## RbLi2TaSi4O12 (No. 5)
r2SCAN meta-GGA results
average volume per atom: 12 Å³/atom

## Pm31ZnN31S (No. 8)
HSEsol results
average volume per atom: 16 Å³/atom

## iron(II) thiocyanate (No. 12)
r2SCAN+rVV10 results
average volume per atom: 16 Å³/atom
measured: volume = 16.92 Å³/atom (10 K, diffraction)

## Li2TaNbSe4 (P-6m2)
r2SCAN meta-GGA results
average volume per atom: 18 Å³/atom

## Cu2CdGeTe3S (No. 8)
r2SCAN+rVV10 results
average volume per atom: 26 Å³/atom

## CaAu2AlSi (No. 119)
r2SCAN meta-GGA results
average volume per atom: 20 Å³/atom

## BaSrSi4 (No. 216)
r2SCAN meta-GGA results
average volume per atom: 25 Å³/atom

## CaMnF6 (No. 148)
DFT (PBEsol) results
average volume per atom: 14 Å³/atom

## Rh2HfGe (No. 139)
r2SCAN meta-GGA results
average volume per atom: 15 Å³/atom

## TlLaSnBr6 (No. 163)
r2SCAN+rVV10 results
average volume per atom: 38 Å³/atom

## TaMoRh2 (No. 123), superlattice with 2/2 periodicity
SevenNet-l3i5 (machine-learned potential) results
average volume per atom: 15 Å³/atom

## KTlFe2Cl8 (No. 12)
r2SCAN+U+rVV10 results
average volume per atom: 30 Å³/atom

## Ba2SrSn2 (No. 127)
r2SCAN meta-GGA results
average volume per atom: 41 Å³/atom

## Mg2InNbO6 (No. 146)
HSE06 hybrid DFT results
average volume per atom: 11 Å³/atom

## LaLuCu2O6 (R32), at 12 GPa
DFT (PBEsol) results
average volume per atom: 10 Å³/atom

## La2ZnS4 (No. 11)
r2SCAN meta-GGA results
average volume per atom: 24 Å³/atom